Computed values

Compound & Space group & Case & Method & Remark & Result \\
\hline
Ba$_2$Sr$_2$Be$_2$(CN$_2$)$_3$N$_2$ & P4/mbm & - & PBEsol ΔSCF, scaled to measurement & - & estimated energy of the first Ce³⁺ 4f–5d absorption band 2.62 eV \\
SrLaMgTaO6 & Pc & - & DFT (r2SCAN) & - & first moment of the normalized strontium partial phonon density of states 139 cm^-1; first moment of the normalized lanthanum partial phonon density of states 124 cm^-1; first moment of the normalized magnesium partial phonon density of states 336 cm^-1; first moment of the normalized tantalum partial phonon density of states 183 cm^-1; first moment of the normalized oxygen partial phonon density of states 412 cm^-1 \\
C$_{13}$H$_{10}$BrNO & P2$_1$ & - & r2SCAN+SOC & - & SOC-induced valence-band spin splitting 0.00 meV; CB spin splitting 0.00 meV \\
Ru$_3$As$_7$P$_5$ & P1 & under uniaxial strain of +3% in the [010] direction, other dimensions fixed & DFT-PBEsol & - & lowest zone-center optical phonon frequency (negative if imaginary) 115.4 cm^-1 \\
HfAu3 & Pmmn & - & DFT (r2SCAN) & - & bare conduction-electron plasma energy E$_p$ 4.76 eV; minimum unscreened plasma energy over polarizations 3.72 eV; first (lowest) plasmon energy 12.64 eV; localised surface plasmon Q factor (−ε$_1$/ε$_2$) for 633 nm light 0.00; solar absorptance of an opaque sample 44 %; visible light transmittance of a 10 nm film 29 % \\
MoMnGaC (molybdenum manganese gallium carbide) & P6$_3$mc & - & DFT (r2SCAN) & - & DOS at the Fermi level 0.44 per eV per atom \\
Cu$_2$HgGeTe$_2$Se$_2$ & Fmm2 & - & r2SCAN+rVV10 & - & imaginary part of the interband dielectric function at 3 eV 7.8; imaginary part of the interband dielectric function at 5 eV 8.6 \\
Sr$_2$CuHfS$_5$ (strontium copper hafnium sulfide) & Cmc2$_1$ & - & DFT (r2SCAN) & - & ρ × λ (worst axis) 854 ×10⁻¹⁶ Ω m² \\
intermetallic Pd$_9$InSn$_2$ & P4/mmm & - & DFT (r2SCAN) & - & mean Pd Bader volume 16.3 Å³; mean In Bader volume 14.7 Å³; mean Sn Bader volume 15.4 Å³ \\
bulk 2H-molybdenum disulfide & - & migration of the Ge interstitial, +2 charge state & DFT (r2SCAN) & r2SCAN's barrier changed by -0.16 eV from the smaller supercell to the larger, so it may not be converged in the cell's size & 2D migration barrier in the (0 0 1) plane 1.28 eV \\
intermetallic ScHf$_4$Zr$_4$ & I4/mmm & - & DFT (r2SCAN) & - & reflectivity for light of wavelength 450 nm 49 %; reflectivity for light of wavelength 550 nm 52 %; reflectivity for light of wavelength 633 nm 58 %; reflectivity for light of wavelength 650 nm 59 % \\
intermetallic MoPd$_2$Au & R$\bar{3}$m & - & DFT (r2SCAN) & - & plasma frequency 6.53 eV; RMS Fermi velocity 4.80 ×10⁵ m/s; bulk resistivity × electron mean free path 7.09 ×10⁻¹⁶ Ω m²; lowest plasma frequency ω$_p$ 4.72 eV; ω$_p$,max 7.27 eV; ρ$_{0λ}$ along the best axis 5.76 ×10⁻¹⁶ Ω m² \\